DFT results

compound	space group	system	method	result	lab value
Eu2BiH	P4/nmm, No. 129	-	r²SCAN+rVV10	calculated band gap including spin-orbit coupling 0.00 eV	-
beta-MgAgSb	-	-	HSE	calculated band gap including spin-orbit coupling 0.00 eV	MgAgSb (I-4c2): band gap = 0.16 eV (estimate from experiment)
IrAs2.25P0.75	Im-3	random alloy	HSE	calculated band gap including spin-orbit coupling 0.82 eV; calculated E_g^dir 1.10 eV; calculated band gap bowing parameter 0.25 eV	-
MnNi4Pt5	Pmmm	-	r²SCAN	calculated band gap including spin-orbit coupling 0.00 eV	-
BiSb3Te3	R-3m, No. 166	-	HSE	calculated band gap including spin-orbit coupling 0.00 eV	-
Y5Ir3	P4/ncc, No. 130	-	r²SCAN	calculated band gap including spin-orbit coupling 0.00 eV	-
La2Au2As3	C2/m, No. 12	-	r²SCAN	calculated band gap including spin-orbit coupling 0.00 eV	-
Ba2PtCu	R3m, No. 160	-	r²SCAN+rVV10	calculated band gap including spin-orbit coupling 0.00 eV	-
VW5Mo4	P4/mmm, No. 123	-	r²SCAN	calculated band gap including spin-orbit coupling 0.00 eV	-
AuSbTe4	C2/m, No. 12	-	HSE	calculated band gap including spin-orbit coupling 0.00 eV	-
CeTe3	Cmcm, No. 63	-	r²SCAN+rVV10	calculated band gap including spin-orbit coupling 0.00 eV	-
Ca2Ir2Sn	C2/c, No. 15	-	r²SCAN	calculated band gap including spin-orbit coupling 0.00 eV	-
La2Pd3PtGa2	P3m1, No. 156	-	r²SCAN	calculated band gap including spin-orbit coupling 0.00 eV	-
SrMo0.25Cr0.75O4	I41/a, No. 88	disordered solid solution	HSE	calculated band gap including spin-orbit coupling 3.97 eV; calculated E_g^dir 4.03 eV; calculated band gap bowing parameter 1.33 eV	-
Sr2NiAuAs2	P-6m2, No. 187	-	r²SCAN	calculated band gap including spin-orbit coupling 0.00 eV	-
Ge11Si13As2S52	P1	-	r²SCANh	calculated band gap including spin-orbit coupling 1.11 eV; theoretical density 2.72 g cm⁻³; E_hull (compound itself excluded from the hull) 43 meV per atom	-
buckhornite (Pb2BiAuTe2S3)	-	-	r²SCAN+rVV10	calculated band gap including spin-orbit coupling 0.00 eV	-
Au3Sn2Ge	Cmc21, No. 36	-	r²SCAN	calculated band gap including spin-orbit coupling 0.00 eV	-
Hf4Fe3Pd	Pmmm	-	r²SCAN	calculated band gap including spin-orbit coupling 0.00 eV	-
Sc4SnAsTe2	P2/m, No. 10	-	r²SCAN	calculated band gap including spin-orbit coupling 0.00 eV	-
La4YBi5	I4/m, No. 87	-	HSE	calculated band gap including spin-orbit coupling 0.00 eV	-
Ag15CuBe8Ge8O32	I-4	-	HSE	calculated band gap including spin-orbit coupling 1.18 eV	-
InGaBi	P21/m, No. 11	-	r²SCAN+rVV10	calculated band gap including spin-orbit coupling 0.00 eV	-
Rb4Sr2Ta3NbO14	Amm2, No. 38	-	HSE	calculated band gap including spin-orbit coupling 3.25 eV	-
Ba3TiTa2O9	P-1	-	r²SCAN+U	calculated band gap including spin-orbit coupling 0.00 eV	-
K4YPu3O12	P-1, No. 2	-	r²SCAN+U	calculated band gap including spin-orbit coupling 1.13 eV	-
LaCmO2Cl2	P4mm, No. 99	-	r²SCAN	calculated band gap including spin-orbit coupling 3.60 eV	-
La2RhPt3As4	P-4m2, No. 115	-	r²SCAN	calculated band gap including spin-orbit coupling 0.00 eV	-
ScNb0.75Ta0.25O4	P2/c, No. 13	disordered solid solution	HSE	calculated band gap including spin-orbit coupling 5.22 eV; calculated E_g^dir 5.23 eV; calculated band gap bowing parameter 0.54 eV	-
Ti4AlSn	C2/m	-	r²SCAN	calculated band gap including spin-orbit coupling 0.00 eV	-
La2NiAu3Sn4	P-4m2, No. 115	-	r²SCAN	calculated band gap including spin-orbit coupling 0.00 eV	-
YbZnIn	P63/mmc, No. 194	-	r²SCAN	calculated band gap including spin-orbit coupling 0.00 eV	-